DFT results

Compound  Symmetry  System  Theory  Result  expt.
AuCuIn  F-43m  -  PET-OMat-S (machine-learned potential)  lowest optical phonon frequency at Γ (imaginary shown as negative) 99.52 1/cm  -
1T-hafnium(IV) sulfide  P3̄m1, trigonal  -  rev-vdW-DF2  lowest optical phonon frequency at Γ (imaginary shown as negative) 150.2 1/cm  -
merenskyite (palladium ditelluride)  -  +1.2% biaxial strain in the (0001) plane  DFT (PBEsol)  lowest optical phonon frequency at Γ (imaginary shown as negative) 77.33 1/cm; phonon-limited in-plane resistivity ρ_ab at 300 K 17.28 micro-ohm cm; phonon-limited resistivity along the c axis at 300 K 21.68 micro-ohm cm; dimensionless electron–phonon coupling λ_el-ph 0.514; electron mean free path λ (300 K) 7.902 nm  unstrained PdTe2 (P-3m1): resistivity = 23 μΩ cm (single crystal, 295 K, electrical transport), electron–phonon coupling constant = 0.572 (by McMillan's formula, McMillan equation); unstrained PdTe2 (layered transition metal dichalcogenide, P-3m1): resistivity = 44 μΩ cm (single crystal, in the basal plane, 295 K, four-point resistivity)
Hf₂Pd  I4/mmm, tetragonal  +0.5% biaxial strain in the (001) plane  DFT (r2SCAN)  lowest optical phonon frequency at Γ (imaginary shown as negative) 111.5 1/cm  -
ordered AlSb₀.₂₅As₀.₇₅  I4̄2m, tetragonal  -  DFT (PBEsol)  lowest optical phonon frequency at Γ (imaginary shown as negative) 81.23 1/cm; mean phonon thermal conductivity κ_ph at a temperature of 300 K 37.08 W m⁻¹ K⁻¹; basal-plane (⊥ c) lattice thermal conductivity at T = 300 K 38.64 W m⁻¹ K⁻¹; lattice contribution to the c-axis thermal conductivity at 300 K 33.95 W m⁻¹ K⁻¹; mean κ_lat of the monoisotopic crystal at T = 300 K 37.49 W m⁻¹ K⁻¹  -
elemental gallium  Cmce, orthorhombic  -  DFT (PBEsol)  lowest optical phonon frequency at Γ (imaginary shown as negative) 69.18 1/cm; dimensionless electron–phonon coupling λ_el-ph 0.410; electron mean free path λ (300 K) 13.59 nm  electron–phonon coupling constant = 0.4 (by McMillan's formula, from Tc and Debye temperature, mu* = 0.1)
infinite-layer CaCuO₂  -  -  DFT (r2SCAN)  lowest optical phonon frequency at Γ (imaginary shown as negative) 132.4 1/cm  -
C15 ZrMo₂  Fd3̄m, cubic  -  PET-OMat-S (machine-learned potential)  lowest optical phonon frequency at Γ (imaginary shown as negative) 164.8 1/cm  -
NaRhO2  R-3m  -  DFT (PBEsol)  lowest optical phonon frequency at Γ (imaginary shown as negative) -118.5 1/cm  -
SiTaC₂  R3̄m, rhombohedral  -  DFT (r2SCAN)  lowest optical phonon frequency at Γ (imaginary shown as negative) 152.1 1/cm; phonon-limited in-plane resistivity ρ_ab at 300 K 21.86 micro-ohm cm; phonon-limited resistivity along the c axis at 300 K 17.91 micro-ohm cm; dimensionless electron–phonon coupling λ_el-ph 0.607; electron mean free path λ (300 K) 5.889 nm  -
hcp elemental cadmium  P6₃/mmc, hexagonal  -  DFT (PBEsol)  lowest optical phonon frequency at Γ (imaginary shown as negative) 39.89 1/cm  -
NbMo₅Pt₂  P4̄m2, tetragonal  -  DFT (PBEsol)  lowest optical phonon frequency at Γ (imaginary shown as negative) 75.05 1/cm  -
In₂GaN₃  P3̄m1, trigonal  +3% biaxial strain in the (0001) plane, other dimensions held  MACE-MPA-0 (machine-learned potential)  lowest optical phonon frequency at Γ (imaginary shown as negative) -102.8 1/cm  -
SrHgO₂  R3̄m, rhombohedral  -  DFT (PBEsol)  lowest optical phonon frequency at Γ (imaginary shown as negative) 94.59 1/cm  -
Mo₂PtCu  P4mm, tetragonal  -  PET-OMat-S (machine-learned potential)  lowest optical phonon frequency at Γ (imaginary shown as negative) -44.64 1/cm  -
ordered Cd₀.₅Hg₀.₅Se  R3m, rhombohedral  -  PET-OMAD-S (machine-learned potential)  lowest optical phonon frequency at Γ (imaginary shown as negative) 25.18 1/cm  -